formula, space group, expt., method, remark, result
trigonal Co-Ni-Be compound CoNi3Be5, P-31m, -, r2SCAN, the magnetic order is undecided, max. atomic moment 0.37 Bohr magnetons; magnetic polarization J 0.00 T; abs(P(E_F)) 0.00 %; energy gain of the FM state over the most stable alternative spin configuration -2 meV per magnetic atom
tetragonal calcium dysprosium manganese silicide (CaDy3Mn4Si4), P4mm, -, r2SCAN, 4f moments left out, max. atomic moment 3.60 Bohr magnetons; magnetic polarization J 0.00 T; abs(P(E_F)) 0.00 %; energy gain of the FM state over the most stable alternative spin configuration -177 meV per magnetic atom
cubic Pr-Y-Co compound PrYCo4, F-43m, -, r2SCAN, 4f moments left out; the magnetic order is undecided, max. atomic moment 1.44 Bohr magnetons; magnetic polarization J 0.48 T; abs(P(E_F)) 83 %; energy gain of the FM state over the most stable alternative spin configuration 2 meV per magnetic atom
rhombohedral Fe3AsO6, R-3, -, r²SCAN+U, -, max. atomic moment 3.70 Bohr magnetons; magnetic polarization J 0.00 T; energy gain of the FM state over the most stable alternative spin configuration -141.1 meV per magnetic atom
tetragonal barium manganese phosphide (BaMn2P2), I4/mmm, "ordered moment = 4.2 μB (ThCr2Si2-type tetragonal, powder, for Mn, neutron diffraction)", r2SCAN, -, max. atomic moment 3.70 Bohr magnetons; magnetic polarization J 0.00 T
cubic cobalt germanide (Co7Ge), Fm-3m, -, r2SCAN, -, max. atomic moment 1.89 Bohr magnetons; magnetic polarization J 1.54 T; abs(P(E_F)) 46 %; energy gain of the FM state over the most stable alternative spin configuration 100 meV per magnetic atom
YVI5, C2/m, -, r²SCAN+U+rVV10, the magnetic order is undecided, max. atomic moment 2.68 Bohr magnetons; magnetic polarization J 0.00 T; energy gain of the FM state over the most stable alternative spin configuration 0.0 meV per magnetic atom
tetragonal lanthanum scandium silicide (LaScSi), I4/mmm, -, r2SCAN, -, max. atomic moment 0.25 Bohr magnetons; magnetic polarization J 0.15 T; abs(P(E_F)) 60 %; energy gain of the FM state over the most stable alternative spin configuration 6 meV per magnetic atom
CuO2, C2/c, -, r²SCAN+U, -, max. atomic moment 0.58 Bohr magnetons; magnetic polarization J 0.00 T; energy gain of the FM state over the most stable alternative spin configuration -42 meV per magnetic atom
monoclinic titanium chromium silicide (Ti15CrSi16), Cm, -, r2SCAN, -, max. atomic moment 2.49 Bohr magnetons; magnetic polarization J 0.00 T; abs(P(E_F)) 0.00 %; energy gain of the FM state over the most stable alternative spin configuration -4 meV per magnetic atom
rhombohedral vanadium manganese carbide (V2Mn2C3), R-3m, -, r2SCAN, -, max. atomic moment 1.74 Bohr magnetons; magnetic polarization J 0.00 T; abs(P(E_F)) 0.00 %; energy gain of the FM state over the most stable alternative spin configuration -38.8 meV per magnetic atom
orthorhombic copper ruthenium oxide (Cu2RuO5), Immm, -, r2SCAN, -, max. atomic moment 0.55 Bohr magnetons; magnetic polarization J 0.00 T; abs(P(E_F)) 0.00 %; energy gain of the FM state over the most stable alternative spin configuration -12 meV per magnetic atom
cubic Ti-V compound Ti3V, Fm-3m, -, r2SCAN, -, max. atomic moment 2.25 Bohr magnetons; magnetic polarization J 0.04 T; abs(P(E_F)) 40 %
tetragonal Co-Ga compound CoGa2, P4/mmm, -, r2SCAN, -, max. atomic moment 0.07 Bohr magnetons; magnetic polarization J 0.02 T; abs(P(E_F)) 4 %
Mn2SnGe, Pmmn, -, r2SCAN, -, max. atomic moment 3.40 Bohr magnetons; magnetic polarization J 1.00 T; abs(P(E_F)) 4 %; energy gain of the FM state over the most stable alternative spin configuration 25 meV per magnetic atom
monoclinic Cu7MgGe8O24, P2/m, -, PBEsol, -, max. atomic moment 0.63 Bohr magnetons; magnetic polarization J 0.02 T; energy gain of the FM state over the most stable alternative spin configuration -60 meV per magnetic atom
CdSc22TcSe24S24, P1, -, r2SCAN, the magnetic order is undecided, max. atomic moment 1.95 Bohr magnetons; magnetic polarization J 0.02 T; energy gain of the FM state over the most stable alternative spin configuration 0.0 meV per magnetic atom
orthorhombic manganese cobalt boride (Mn2CoB), Pnma, -, r2SCAN, -, max. atomic moment 3.03 Bohr magnetons; magnetic polarization J 0.35 T; abs(P(E_F)) 20 %; energy gain of the FM state over the most stable alternative spin configuration -14 meV per magnetic atom
monoclinic scandium boride (Sc9B), C2/m, -, r2SCAN, the magnetic order is undecided, max. atomic moment 0.50 Bohr magnetons; magnetic polarization J 0.30 T; abs(P(E_F)) 1 %; energy gain of the FM state over the most stable alternative spin configuration 1 meV per magnetic atom
rhombohedral thallium rhodium ruthenium oxide (Tl4RhRu3O14), R-3m, -, r2SCAN, the magnetic order is undecided, max. atomic moment 1.23 Bohr magnetons; magnetic polarization J 0.10 T; abs(P(E_F)) 28 %; energy gain of the FM state over the most stable alternative spin configuration -16 meV per magnetic atom
orthorhombic lithium molybdenum telluride (Li2MoTe3), Amm2, -, r2SCAN, -, max. atomic moment 1.11 Bohr magnetons; magnetic polarization J 0.00 T; abs(P(E_F)) 0.00 %; energy gain of the FM state over the most stable alternative spin configuration -44 meV per magnetic atom
cubic Cr2Al3SiC, Fd-3m, -, PBEsol, -, max. atomic moment 2.21 Bohr magnetons; magnetic polarization J 0.00 T; abs(P(E_F)) 0.00 %; energy gain of the FM state over the most stable alternative spin configuration -31 meV per magnetic atom
orthorhombic La-Hf-Mo compound LaHf4Mo2, Immm, -, r2SCAN, the magnetic order is undecided, max. atomic moment 0.20 Bohr magnetons; magnetic polarization J 0.07 T; abs(P(E_F)) 17 %; energy gain of the FM state over the most stable alternative spin configuration -2 meV per magnetic atom
FeCr(PO4)2, P21/m, -, r²SCAN+U, -, max. atomic moment 3.96 Bohr magnetons; magnetic polarization J 0.00 T; energy gain of the FM state over the most stable alternative spin configuration -35 meV per magnetic atom